Computed values

Compound, Symmetry, System, Method, Remark, Result, experimental value
demicheleite-(Br) (bismuth sulfobromide) (BiSBr), -, -, r2SCAN+rVV10, -, S_vib at 50 K 24.9 J/(mol K); S_vib at 100 K 55.5 J/(mol K); S_vib at 200 K 98.1 J/(mol K); S_vib at 298 K 125.7 J/(mol K); S_vib at 600 K 176.7 J/(mol K); S_vib at 1000 K 214.8 J/(mol K), "standard entropy = 134 J/(mol K) (at 298 K, from decomposition pressures)"
Zn2HfLa, "P4/mmm, #123", -, r²SCAN, -, energy above the convex hull 86 meV atom⁻¹; cohesion energy 3.53 eV atom⁻¹; total density of states (TDOS) at EF 0.70 per eV per atom; band-structure Sommerfeld coefficient γ_band 6.56 mJ/(mol K²); mass density 8.66 g/cc; formation energy with SOC -0.223 eV atom⁻¹, -
InCaN, "P4/nmm, #129", -, r²SCAN, -, lowest optical phonon frequency at Γ (imaginary shown as negative) 103.6 cm-1; mean linear thermal expansivity at 300 K 13.34 10⁻⁶/K; CTE perpendicular to c at 300 K 16.69 10⁻⁶/K; linear expansion coefficient α∥c at 300 K 6.626 10⁻⁶/K; overall Grueneisen parameter (T = 300 K) 1.522; heat capacity Cp at 300 K 67.29 J/(mol K), -
Ca2SrSi6, "C2/m, #12", -, r²SCAN, -, energy above the convex hull 18 meV atom⁻¹; cohesion energy 4.18 eV atom⁻¹; total density of states (TDOS) at EF 0.16 per eV per atom; band-structure Sommerfeld coefficient γ_band 3.42 mJ/(mol K²); mass density 2.80 g/cc, -
Pt2Y5O12, "C2/m, #12", -, r²SCAN, -, S_vib at 50 K 19 J/(mol K); S_vib at 100 K 82 J/(mol K); S_vib at 200 K 234 J/(mol K); S_vib at 298 K 367 J/(mol K); S_vib at 600 K 656 J/(mol K); S_vib at 1000 K 887 J/(mol K), -
Sc5Se2, C2/c, -, "a learned potential, harmonic, on a structure that the potential relaxed and DFT didn't", -, "first phononic band gap edge ratio from a machine-learned interatomic potential (upper/lower, 1 when there is no gap) 1; vibrational zero-point energy calculated with a machine learning force field 31.8 meV atom⁻¹; vibrational entropy at 298 K from a machine-learning potential 228.2 J/(mol K)", -
amorphous 57HfO2·43BaO, -, -, r2SCAN+rVV10, a learned potential made the glass, S_vib at T = 300 K 3.05 k_B per atom; energy of zero-point motion 56.7 meV atom⁻¹, -
Mn3Hf2Si, "C2/m, #12", -, r²SCAN, -, energy above the convex hull 60 meV atom⁻¹; cohesion energy 4.91 eV atom⁻¹; total density of states (TDOS) at EF 0.67 per eV per atom; band-structure Sommerfeld coefficient γ_band 9.48 mJ/(mol K²); mass density 10.1 g/cc; formation energy with SOC -0.402 eV atom⁻¹, -
Ca3Pd4In2, C2/m, -, r²SCAN, -, energy above the convex hull 38 meV atom⁻¹; cohesion energy 3.77 eV atom⁻¹; total density of states (TDOS) at EF 0.48 per eV per atom; band-structure Sommerfeld coefficient γ_band 10.17 mJ/(mol K²); mass density 6.32 g/cc, -
La3NiPt2, Pnma, -, r²SCAN, -, energy above the convex hull 22 meV atom⁻¹; cohesion energy 5.55 eV atom⁻¹; total density of states (TDOS) at EF 0.69 per eV per atom; band-structure Sommerfeld coefficient γ_band 9.84 mJ/(mol K²); mass density 9.60 g/cc; formation energy with SOC -0.898 eV atom⁻¹, -
Sc2InYN4, Cmmm, -, r²SCAN, -, lowest optical phonon frequency at Γ (imaginary shown as negative) 127.5 cm-1; mean linear thermal expansivity at 300 K 9.560 10⁻⁶/K; overall Grueneisen parameter (T = 300 K) 2.088; heat capacity Cp at 300 K 162.96 J/(mol K); S(298.15 K) 159.36 J/(mol K), -
AuMoZr2, "Fm-3m, #225", (001) in-plane biaxial strain of +1%, PBEsol+DMFT, -, electronic specific heat coefficient Cel/T 8.644 mJ/(mol K²), -
SnO4Se, "Ima2, #46", -, r²SCAN, -, S_vib at 50 K 12.0 J/(mol K); S_vib at 100 K 37.8 J/(mol K); S_vib at 200 K 87.6 J/(mol K); S_vib at 298 K 127.8 J/(mol K); S_vib at 600 K 216.0 J/(mol K); S_vib at 1000 K 288.6 J/(mol K), -
Al5ZrTi2, "I4/mmm, #139", -, r²SCAN, -, lowest optical phonon frequency at Γ (imaginary shown as negative) 163.5 cm-1; mean linear thermal expansivity at 300 K 9.233 10⁻⁶/K; overall Grueneisen parameter (T = 300 K) 1.431; heat capacity Cp at 300 K 181.12 J/(mol K); S(298.15 K) 187.36 J/(mol K), -
Sn3La6O2, "I4/mmm, #139", -, "r2SCAN, harmonic", -, ratio of upper to lower edge energy of the lowest-energy phonon gap with the r2SCAN meta-GGA (taken as 1 if gapless) 1.41; zero-point energy (r2SCAN) 24.2 meV atom⁻¹; r2SCAN vibrational entropy at 298 K 452 J/(mol K), -
BeTl2Br4, "P21/m, #11", -, r2SCAN+rVV10, -, S_vib at 50 K 93.8 J/(mol K); S_vib at 100 K 177.8 J/(mol K); S_vib at 200 K 278.6 J/(mol K); S_vib at 298 K 342.3 J/(mol K); S_vib at 600 K 459.9 J/(mol K); S_vib at 1000 K 548.1 J/(mol K), -
CuLa2Ge3, "Fmmm, #69", -, r²SCAN, -, energy above the convex hull 0.0 meV atom⁻¹; cohesion energy 4.72 eV atom⁻¹; total density of states (TDOS) at EF 0.32 per eV per atom; band-structure Sommerfeld coefficient γ_band 4.44 mJ/(mol K²); mass density 6.85 g/cc, -
InMoTi6, "R-3m, #166", -, r²SCAN, -, energy above the convex hull 23 meV atom⁻¹; cohesion energy 4.64 eV atom⁻¹; total density of states (TDOS) at EF 0.87 per eV per atom; band-structure Sommerfeld coefficient γ_band 16.40 mJ/(mol K²); mass density 5.86 g/cc, -
amorphous 71Al2O3·29Na2O, -, -, r2SCAN+rVV10, a learned potential made the glass, S_vib at T = 300 K 1.95 k_B per atom; energy of zero-point motion 82.7 meV atom⁻¹, -
Ir5Cr, "Cmmm, #65", -, PBEsol+DMFT, -, electronic specific heat coefficient Cel/T 20.352 mJ/(mol K²), -
NiCo2Ru, "R3m, #160", "(11-20) surface, 3.8-Å-thick slab", PBEsol+DMFT, -, electronic specific heat coefficient Cel/T 75.68 mJ/(mol K²), -
Sr2La3Sn4, P21/c, -, r²SCAN, -, energy above the convex hull 0.0 meV atom⁻¹; cohesion energy 4.03 eV atom⁻¹; total density of states (TDOS) at EF 0.34 per eV per atom; band-structure Sommerfeld coefficient γ_band 7.29 mJ/(mol K²); mass density 5.64 g/cc; formation energy with SOC -0.874 eV atom⁻¹, -
Ge, P42/mnm, -, LDA, -, lowest optical phonon frequency at Γ (imaginary shown as negative) 48.44 cm-1; mean linear thermal expansivity at 300 K 5.683 10⁻⁶/K; overall Grueneisen parameter (T = 300 K) 0.674; heat capacity Cp at 300 K 23.20 J/(mol K); S(298.15 K) 32.64 J/(mol K), "Ge (Fd-3m): Grüneisen parameter = 0.8 (298 K); Ge (cubic, Fd-3m): linear thermal expansion coefficient = 5.7 10⁻⁶/K; Ge (diamond cubic, Fd-3m): heat capacity = 22.2 J/(mol K) (293 K), standard entropy = 7.432 cal/(mol K) (298.15 K)"
HfPdAgSn, F-43m, on the lattice of HfPdAgAl, PBEsol+DMFT, -, electronic specific heat coefficient Cel/T 2.828 mJ/(mol K²), -